Calculated properties

rutile titanium dioxide, Rh at the Ti position (Rh_Ti), in the growth that favours it most by r2SCAN with HSE06 band edges (remark: further charges may be stable) → formation energy (charge +1, Fermi level at VBM) -0.45 eV, formation energy (charge 0, Fermi level at VBM) 0.59 eV, formation energy (charge -1, Fermi level at VBM) 1.91 eV, formation energy (charge -2, Fermi level at VBM) 4.80 eV, formation energy (charge -3, Fermi level at VBM) 8.95 eV
Cd₂P₅ (F4̄3m, No. 216) by r2SCAN → E_f -0.14 eV/atom
ordered Mg₀.₅Zn₀.₅O (P4̄m2, No. 115), (100) slab, 11.3 Å film by r2SCAN+D3(BJ)-ATM → theoretical lowest direct bandgap 2.381 eV [observed: Mg0.5Zn0.5O (alloy, P63mc): band gap 4.5 eV (film)]
K₄PtP₂S₈ (P1̄, No. 2) by MACE-MPA-0+D3(BJ) (machine-learned potential) → bulk modulus B 20 GPa
ordered ZnSe₀.₂₅S₀.₇₅ (P4̄3m, No. 215), migration of the S vacancy, ion charge: -2, path: the easiest by r2SCAN on a learned potential's paths → migration energy 1.62 eV
AgCuIn₂S₄ (I4̄, No. 82), (102) slab, top layer S, then AgCuIn₂S₃ and, on the other side, top layer AgCuIn₂S₃, then S by r2SCAN → surface energy averaged over both terminations 0.52 J m-2, E_SS − E_V (filled surface states) 0.20 eV, mean direction-averaged surface stress (tensile positive) 0.2 N/m
Sm₂SiO₄Se (Pbcm, No. 57), at 600 K by r2SCAN → frequency at 50% cumulative lattice thermal conductivity for 100 nm grains 70 cm-1, frequency at 90% cumulative lattice thermal conductivity for 100 nm grains 370 cm-1
AgI3O8 (Pnc2), O vacancy, site 4c at 0.08 0.25 0.41, in equilibrium with the phases into which the crystal would decompose by r2SCAN with HSE06 band edges (remark: further charges may be stable) → defect formation energy with E_F halfway between the VBM and CBM 1.55 eV